Ca2Cu3O5 in Cmmm was studied in PBEsol+DMFT, where its computed Eg equals 0.00 eV.
SrAu2SiTe4 in I222 was studied in HSE06 hybrid DFT, where its computed Eg equals 0.47 eV.
InBr in Cmcm was studied in HSE06 hybrid DFT, where its computed Eg equals 1.75 eV. As measured, it has a band gap of 2.13 eV (an indirect exciton gap, at 2 K, by wavelength-modulated absorption, on a single crystal).
Within HISS, Sr2Ni2As2N in C2/m ([001] axis strained uniaxially by +2%) is found to have a computed Eg of 0.00 eV.
Within HSEsol, Sr7Ga16CrTe16Se16 in P2 is found to have a computed Eg of 1.88 eV.
MnSb4Se7 in C2/m (up-up-down spin configuration) was studied in LDA+U, where its computed Eg equals 0.16 eV.
Within HSE06+D3(BJ), Se in C2/m (at p = 3 GPa) is found to have a computed Eg of 0.00 eV. Measurements on Se (hexagonal, P3121) at ambient pressure find a band gap of 1.74 eV (300 K).
ZrPtZn2 in Cmcm was studied in rSCAN, where its computed Eg equals 0.00 eV.
švenekite (CaH4As2O8) was studied in HSE06 hybrid DFT, where its computed Eg equals 6.13 eV.
Within HSE06 hybrid DFT, Ag2HgGeS4 in I-42m is found to have a computed Eg of 1.22 eV.
GdAlH6 in R-3m was studied in HSE06 hybrid DFT, where its computed Eg equals 2.75 eV.
GeSiO4 in Cmmm (strained +1.5% in shear between [001] and [100]) was studied in GGA-PBEsol, where its computed Eg equals 3.04 eV.
BaPTe3 in P21/c was studied in HSE06 hybrid DFT, where its computed Eg equals 1.79 eV.
Within GGA-PBEsol, Cd2Al2SiGeO8F2 in C2 ([010] axis strained uniaxially by -1.6%) is found to have a computed Eg of 2.70 eV.
Within DFT-LDA, Au2ZnSiTe4 in I-4 is found to have a computed Eg of 0.00 eV.
Within r2SCAN+rVV10, Ba2HgO2Br2 in C2/m is found to have a computed Eg of 3.94 eV.